First-principles data

compound  space group  case  experiment  theory  remark  result
antimony tribromide (SbBr₃)  C2/m, no. 12  2D sheet, 2L  -  PBE+D3(BJ)  -  cleaving energy 0.2 J m⁻²
TaBr₂F₂  Immm, no. 71  -  -  rev-vdW-DF2  -  ΔH_f -2.1 eV/atom
LAO (LaAlO₃)  I4/mcm, no. 140  -  -  DFT-PBE  -  unit-cell edge length a 5.395 Å; cell parameter along the c axis 7.683 Å
K2(AsF6)F  Cmcm  -  -  DFT-r2SCAN  -  mean atomic volume 17 Å3/atom
MoTaCN  P3m1, no. 156  -  -  DFT-PBEsol  -  mean atomic volume 10 Å3/atom
CsK₂BP₂  I4/mmm, no. 139  -  -  r²SCAN+rVV10  -  net magnetic moment μ 0.0 μB per atom
BP, doped with 10^18 cm⁻³ Si, grown at 1100 °C with anion share 0.7  -  -  -  Ours   (r²SCAN)  in holes, at the solubility limit  log10 of the doping limit in cm⁻³ 17.58
GaSe, doped with 10^16.55 cm⁻³ Zn, grown at 900 °C with anion share 1  -  -  -  VASP (PBEsol with hybrid band edges)  -  log₁₀ of the valence-band hole concentration in cm⁻³ 14.38; dopant supersaturation -0.559 eV
CuAl₅Se₈  F-43m, no. 216  -  -  r²SCAN+rVV10  -  net magnetic moment μ 0.0 μB per atom
Ba₂ZrTiO₆  Fm-3m, no. 225  (110) in-plane biaxial strain of +1.6%  -  DFT-r2SCAN  -  mean atomic volume 14 Å3/atom
MgAl₂As₂S₄  P-3m1, no. 164  temperature: 300  -  Boltzmann equation in r²SCAN+rVV10  -  r2SCAN BTE lattice thermal conductivity at 300 K, averaged over x, y and z 21.23 W m⁻¹ K⁻¹; lowest directional κ_L at 300 K (r2SCAN, phonon BTE) 0.95 W m⁻¹ K⁻¹; lattice thermal conductivity anisotropy κ_max/κ_min at 300 K (dispersion-corrected r2SCAN) 33.1; mean phonon Γ/ω (r2SCAN+vdW, 300 K) 0.9 %; r2SCAN BTE coherent share of κ_lat at 300 K 0.0 %
AcSnN  P2₁/c, no. 14  -  -  r²SCAN+rVV10  -  mean atomic volume 24 Å3/atom
GaAl₂N₃  Cm, no. 8  -  GaAl2N3 (alloy, P63mc): band gap = 4.87 eV (film, optical transmittance and reflectance)  DFT-r2SCAN  -  calculated max. energy gap near E_F 3.660 eV; calculated energy of the lowest unoccupied state relative to the highest occupied state 3.660 eV
zinc-blende GaP  F-43m  -  electron mass = 0.35 m_e (298 K)  SCAN  -  electron effective mass m* 0.31 m₀
KBr₂  I4/mmm, no. 139  -  -  r²SCAN+rVV10  -  lowest plasma energy E_p over electric-field directions 0.09 eV; solar-weighted absorptance of a planar surface 64 %; negative of the ratio of the real to the imaginary part of the permittivity at 633 nm 7.15; spectral reflectance at 633 nm 36 %; VLT of a 10 nm film 98 %
KPdCrF₆  F-43m, no. 216  -  -  r²SCAN+U+rVV10 fit to orders, mean field  -  mean-field estimate of the Curie point from J_ij fitted to spin-configuration energies 246 K
CuAlGeSe₄  I-4, no. 82  -  -  r²SCAN+rVV10  -  ΔH_f -0.6 eV/atom
NbMoC₂  R-3m, no. 166  -  -  DFT-r2SCAN  -  net magnetic moment μ 0.0 μB per atom
Lu₂BiO₂  I4/mmm, no. 139  -  -  DFT-r2SCAN  -  elastic shear modulus 38 GPa; tensile modulus 98 GPa
Ga4SeS3  Cm  sheet, 2 layers  -  r²SCAN+D3(BJ)  -  cleaving energy 0.3 J m⁻²
Cs₂Pd₂CrS₄  Cmcm, no. 63  -  -  DFT-PBE  -  mean atomic volume 28 Å3/atom
silver gallium telluride (AgGaTe₂)  P4₁2₁2, no. 92  -  -  DFT-r2SCAN  -  net magnetic moment μ 0.0 μB per atom
rock-salt barium telluride  Fm-3m, no. 225  -  bulk modulus = 30.5 GPa (NaCl type, mean cation polyhedral modulus, equals crystal's by symmetry)  r²SCAN+rVV10  -  bulk modulus B 32 GPa
CoSbOF₃  C2/m, no. 12  double counting: following, kelvin: 600  -  PBEsol+DMFT at 600 K  -  DMFT magnetic-ion character of the band-edge states (lesser of the two edge values, 0 if there is no gap or a broad band defines it) 14 %; DMFT lasting moment m averaged over the Co sites 2.9 Bohr magnetons
Tl₂YAgTe₃  P2₁/m, no. 11  -  -  DFT-HSE06  -  calculated bandgap 1.2 eV
CdAs2  I4122  -  electron mass = 0.2 m_e  r²SCAN+D4  -  electron effective mass m* 0.22 m₀
HfRh3B  Pm-3m  -  -  DFT-r2SCAN  -  ΔH_f -0.8 eV/atom
YRuSi  Pnma, no. 62  -  -  DFT-r2SCAN  -  mass per unit volume 6.76 g cm⁻³; ΔE vs. competing phases 20 meV per atom; atomisation energy per atom 5.89 eV/atom; N(E_F) 0.76 per eV per atom
Ba2TcO4  C2/m  -  -  DFT-HSE06  -  largest atomic magnetic moment 0.47 Bohr magnetons; magnetisation μ_0M 0.00 T; ferromagnetic stabilization energy relative to the lowest competing magnetic order -7 meV per magnetic atom
Cs2AuCl6  Cmmm  -  -  rev-vdW-DF2  -  ΔH_f -1.2 eV/atom
Ca in a 6 nm thick Ga₁₈In₁₈N₃₆ layer  -  -  -  VASP (HSE06 on PBE+U geometries)  -  level position in the gap, E_t − E_VBM 0.5262 eV; classical barrier for electron capture 0.221 eV; log10 of the Shockley–Read–Hall lifetime -6.94 s; log10(IQE) at J = 10 A cm⁻² 1.71 %
TiGe2SiO8  C2  -  -  DFT-HSE06  -  calculated E_g^dir 6.19 eV